First-principles data

formula & symmetry & system & functional & remark & result & expt. \\
\hline
Ca$_{2}$Co$_{3}$Pt & R$\bar{3}$m & - & GGA-PBEsol & - & softest optical mode frequency at q = 0 (negative if unstable) 112.3 cm⁻¹ & - \\
Ti5Sn & Cmmm & - & PET-OMAD-S (machine-learned potential) & doubtful: it relaxed to a cell whose proportions differ from the given one's by over 8% & softest optical mode frequency at q = 0 (negative if unstable) 126.7 cm⁻¹ & - \\
Mg$_{2}$AgAlSe$_{4}$ & I$\bar{4}$2m & - & r²SCAN & - & softest optical mode frequency at q = 0 (negative if unstable) 45.57 cm⁻¹ & - \\
ammonium bromide (NH$_{4}$Br) & Imm2 & - & GGA-PBEsol & doubtful: two programs disagree under PBEsol & softest optical mode frequency at q = 0 (negative if unstable) 130.4 cm⁻¹ & - \\
ScIn$_{3}$GaN$_{5}$ & R3m & - & HISS & - & softest optical mode frequency at q = 0 (negative if unstable) 56.26 cm⁻¹ & - \\
Pb$_{4}$SiGe$_{3}$ & P3m1 & biaxial ε$_{∥}$ = -2.25%, (10$\bar{1}$0) plane & r²SCAN & - & softest optical mode frequency at q = 0 (negative if unstable) 21.62 cm⁻¹ & - \\
YMnSi & P4/nmm & - & HSE & doubtful & softest optical mode frequency at q = 0 (negative if unstable) 133.2 cm⁻¹ & - \\
monoclinic cobalt diarsenide & - & - & r²SCAN & - & softest optical mode frequency at q = 0 (negative if unstable) 106.2 cm⁻¹; isotropic average of the lattice thermal conductivity tensor at room temperature 27.58 W m⁻¹ K⁻¹; average lattice thermal conductivity of the isotopically pure crystal at room temperature 27.58 W m⁻¹ K⁻¹ & thermal conductivity 11.7 W/(m K) (polycrystal, 300 K, total thermal conductivity) \\